| crystal | space group | lab value | functional | remark | result |
|---|---|---|---|---|---|
| HfPdSr2O6 | P21/c | - | DFT (r2SCAN) | - | theoretical smallest valence-to-conduction band separation at the same k-point 1.71 eV; theoretical fundamental gap including spin–orbit effects 1.67 eV |
| MnBi2Se4 | C2/m | - | r2SCAN+rVV10 | - | theoretical smallest valence-to-conduction band separation at the same k-point 1.17 eV; theoretical fundamental gap including spin–orbit effects 0.47 eV |
| Al3EuSrO7 | Cmm2 | - | DFT (r2SCAN) | - | theoretical smallest valence-to-conduction band separation at the same k-point 0.72 eV |
| PtCuPS2 | Cmc21 | - | hybrid DFT (HSE06) | - | theoretical smallest valence-to-conduction band separation at the same k-point 1.27 eV; theoretical fundamental gap including spin–orbit effects 0.73 eV |
| CmAlH6 | R-3m | - | hybrid DFT (HSE06) | - | theoretical smallest valence-to-conduction band separation at the same k-point 3.31 eV; theoretical fundamental gap including spin–orbit effects 2.88 eV |
| TiMgTeO6 | P-31c | - | DFT (r2SCAN) | - | theoretical smallest valence-to-conduction band separation at the same k-point 3.05 eV; theoretical fundamental gap including spin–orbit effects 3.01 eV |
| VUO5 | Pbcm | - | hybrid DFT (HSE06) | - | theoretical smallest valence-to-conduction band separation at the same k-point 2.24 eV |
| ScTmGe2O7 | C2 | - | hybrid DFT (HSE06) | 4f levels left out | theoretical smallest valence-to-conduction band separation at the same k-point 5.98 eV |
| Er2(C2O4)(HPO3)2·4H2O | P-1 | - | hybrid DFT (HSE06) | 4f levels left out | theoretical smallest valence-to-conduction band separation at the same k-point 5.67 eV |
| monoclinic KH2PO4 | P21 | KH2PO4 (I-42d): band gap = 6.95 eV (298 K) | hybrid DFT (HSE06) | - | theoretical smallest valence-to-conduction band separation at the same k-point 7.28 eV; theoretical fundamental gap including spin–orbit effects 7.28 eV |
| Cd3MgI8 | P63mc | - | HSE06+D3 | - | theoretical smallest valence-to-conduction band separation at the same k-point 3.12 eV; density 5.65 g/cm³; decomposition energy ΔE_d (compound minus competing phases) 3 meV/atom |
| Pr2BiVO8 | I-4m2 | - | hybrid DFT (HSE06) | 4f levels left out | theoretical smallest valence-to-conduction band separation at the same k-point 3.32 eV |
| AlBiBa2Se5 | Cmc21 | - | hybrid DFT (HSE06) | - | theoretical smallest valence-to-conduction band separation at the same k-point 2.58 eV; theoretical fundamental gap including spin–orbit effects 1.85 eV; theoretical lowest direct energy gap with spin–orbit effects 2.03 eV |
| V2ZnO6 | P-31m | V2ZnO6 (C2/m): smallest direct gap = 2.6 eV (powder, diffuse reflectance), band gap = 2.09 eV (powder, diffuse reflectance) | hybrid DFT (HSE06) | - | theoretical smallest valence-to-conduction band separation at the same k-point 2.87 eV; theoretical fundamental gap including spin–orbit effects 2.74 eV |
| PuSrN2 | R-3m | - | DFT (r2SCAN) | - | theoretical smallest valence-to-conduction band separation at the same k-point 0.33 eV |
| K3Ge2I7 | I4/mmm | - | r2SCAN+rVV10 | - | theoretical smallest valence-to-conduction band separation at the same k-point 0.85 eV; theoretical fundamental gap including spin–orbit effects 0.73 eV |